- CoNiCuAl in P4mm, on the lattice of RuNiCuAl: r2SCAN+rVV10 density of states within about 0.2 eV of the Fermi level 0.730 states/eV per atom, mean Fermi velocity 2.757 10⁵ m/s, spin polarisation near the Fermi level -52.64 %, largest spin moment on one atom 1.931 μB
- YRh₅ deposited on Si (111): DFT-r2SCAN interface energy -3.22 J/m²
- rhombohedral LaYMg₂Ag₄ in R3̄m: DFT-r2SCAN resistivity rise at 300 K 0.34 % per K, resistivity at 77 K 8.2 μΩ cm, resistivity of 8nm wire along best of three axes at 300 K 47 μΩ cm, current weighted mean free path at 300 K 3.7 nm, Drude lifetime at 300 K 6.2 fs, electronic thermal conductivity by Wiedemann Franz at 300 K 19 W/(m K)
- CdI2 in P-3m1, sheet, 4 layers: HSE06+D3 theoretical smallest direct gap 3.490 eV [lab value: CdI2 (P63mc): smallest direct gap 3.8 eV (at an unstated temperature, by optical reflectivity, on a single crystal)]